DFT results

## tetragonal Zr<sub>2</sub>Pd<sub>2</sub>Bi (P4/mbm, No. 127)
DFT (r2SCAN) results
V/N: 20.2 Å³/atom

## tetragonal VCr<sub>4</sub>Al (P4/mmm, No. 123)
DFT (r2SCAN) results
V/N: 13.3 Å³/atom

## Cu2NiO3 (Pmmn)
DFT (r2SCAN) results
remark: not the ground state
V/N: 9.8 Å³/atom

## orthorhombic K<sub>2</sub>SiAs<sub>2</sub> (Ibam, No. 72)
rev-vdW-DF2 results
V/N: 29.8 Å³/atom

## Ir6Cu3MgZn2 (Cmm2)
PET-OMAD-S (machine-learned potential) results
V/N: 13.6 Å³/atom

## rhombohedral K<sub>5</sub>CuAs<sub>2</sub> (R-3m, No. 166)
DFT-PBEsol results
V/N: 30.2 Å³/atom
experiment: K5CuAs2 (P63/mmc): volume 29.38 Å³/atom (diffraction)

## Pd8Bi2Te (C2/m)
DFT (r2SCAN) results
V/N: 17.7 Å³/atom

## monoclinic Pb<sub>6</sub>S<sub>3</sub>Se<sub>2</sub>Te (C2/m, No. 12)
DFT-PBEsol results
V/N: 27.8 Å³/atom